Simulation summary

Calculations on MoCu₃Nd₄O₁₂ in Pmn2₁ with r2SCAN meta-GGA (remark: 4f moments left out) yield a largest atomic magnetic moment of 0.58 Bohr magnetons, a net magnetization of 0.04 T and an energy of the lowest non-ferromagnetic order relative to the ferromagnetic state of -58 meV per magnetic atom. With DFT (PBE), we obtain for Mn3Fe2B2 in Amm2 an enthalpy of formation of -0.22 eV atom⁻¹. Calculations on Rh in Fm-3m with DFT-LDA yield a density of states N(E) averaged over approximately E_F ± 0.4 eV of 1.332 states/eV per atom. With r2SCAN meta-GGA, we obtain for AuTcSc₂ in Fm-3m a volume per atom of 17.7 Å^3/atom. Calculations on Zn₃CdS₄ in P-43m with r2SCAN meta-GGA yield a net magnetization of 0.00 μB per atom. With r2SCAN+rVV10, we obtain for HgBaK₂Sb₂ in Pmc2₁ a volume per atom of 35.1 Å^3/atom. Calculations on Ge₃Si₃N₈ in Cc with PET-OMat-S (machine-learned potential) yield a bulk modulus K of 188 GPa. With PBE0@PBE, we obtain for cubic Li₂S a calculated energy gap of 4.99 eV. Calculations on the (010) Bi₃SbSe₂Te₄ surface in Cm (film thickness 8.6 Å) with DFT (PBEsol) yield a calculated minimum direct band gap of 0.599 eV. As measured, Al2O3 (R-3c) has a volume of 8.47 Å³/atom (diffraction). With HSE06 hybrid DFT, we obtain for Al₂O₃ in P-31c a volume per atom of 8.6 Å^3/atom. With r2SCAN+U, we obtain for CoBaF₅ in C2/m a volume per atom of 13.8 Å^3/atom. Calculations on MnFeCo4Ge2 in Amm2 with r2SCAN meta-GGA yield a volume per atom of 11.6 Å^3/atom. Calculations on Zn2TeSe in R3m with r2SCAN+rVV10 yield a lowest zone-centre optical mode frequency of 47 cm⁻¹ and a maximum phonon frequency ω_max of 238 cm⁻¹. Calculations on AlAg₂TlTe₄ in I-4 with r2SCAN+rVV10 yield a volume per atom of 32.4 Å^3/atom. Calculations on Zn₂HgS₃ in P6₁ with r2SCAN+rVV10 yield a static dielectric constant ε_0 of 11.1. With optB86b-vdW, we obtain for Re₂W₃ in R-3m a volume per atom of 15.5 Å^3/atom. Calculations on TaNS in Pmmn with r2SCAN with spin-orbit coupling yield a VBM spin splitting (r2SCAN) of 0.000 meV, an α_R (VBM, r2SCAN) of 0.00 eV Å, a spin splitting at the bottom of the conduction band with the r2SCAN meta-GGA of 0.000 meV, a Rashba parameter at the conduction band minimum (r2SCAN) of 0.00 eV Å and a valley splitting Δ_v of the valence band edge at the r²SCAN level of 0.000 meV. With vdW-DF3-opt2, we obtain for AlAsTe3 in P21/m a density ρ of 5.11 g/cc and a decomposition energy (negative if stable) of 42 meV/atom. With r2SCAN+rVV10, we obtain for TiK₂O₂F₂ in Fmm2 a density ρ of 3.25 g/cc, a decomposition energy (negative if stable) of 24 meV/atom and a cohesion energy of 5.17 eV atom⁻¹. Calculations on ZnW2O6 in P42/mnm with r2SCAN meta-GGA yield a density ρ of 8.93 g/cc, a decomposition energy (negative if stable) of 34 meV/atom and a cohesion energy of 5.92 eV atom⁻¹. Calculations on Mg(NH2)2 in Ibam with HSE06 hybrid DFT yield a calculated energy gap of 4.14 eV. With DFT (PBE), we obtain for orthorhombic Sr2Si in Pnma a net magnetization of 0.00 μB per atom. Calculations on an ultrathin sheet of PtSnNbS₆ in Cm (2 monolayers) with PBE+D3(BJ) yield a cleavage energy E_cl of 0.45 J/m². With r2SCAN meta-GGA, we obtain for Nb2Ni2In in Cmmm (no spin) a volume per atom of 15.4 Å^3/atom. With r2SCAN+rVV10, we obtain for elpasolite BiNaCs₂Cl₆ a net magnetization of 0.00 μB per atom. Calculations on NaBa2N in P-3m1 with r2SCAN+rVV10 yield a density ρ of 3.61 g/cc, a decomposition energy (negative if stable) of 8 meV/atom, a cohesion energy of 3.07 eV atom⁻¹ and a total DOS at the Fermi energy of 0.52 per eV per atom. With r2SCAN+rVV10, we obtain for ScErCl₆ in R-3 a density ρ of 3.51 g/cc and a decomposition energy (negative if stable) of 29 meV/atom. Calculations on CPNCl2 in P21 with r2SCAN+D4 yield a density ρ of 1.75 g/cc and a decomposition energy (negative if stable) of 487 meV/atom. With r2SCAN meta-GGA, we obtain for CsCaLu(CN2)F4 in Pnma a density ρ of 3.96 g/cc, a decomposition energy (negative if stable) of 73 meV/atom and a cohesion energy of 5.50 eV atom⁻¹. Calculations on NbO₂F in P-6m2 with DFT (PBEsol) yield an enthalpy of formation of -2.85 eV atom⁻¹. In the lab, NiB (Cmcm) at ambient pressure shows a band gap of 0 eV (metallic, no gap). Calculations on CrB-type NiB (at 9 GPa) with revPBE yield a calculated energy gap of 0.00 eV. Calculations on AlGa₂InAs₄ in P-42m with PET-OMAD-S (machine-learned potential) (remark: without LO-TO splitting) yield a maximum zone-center phonon frequency (no LO-TO splitting) of 338 cm⁻¹.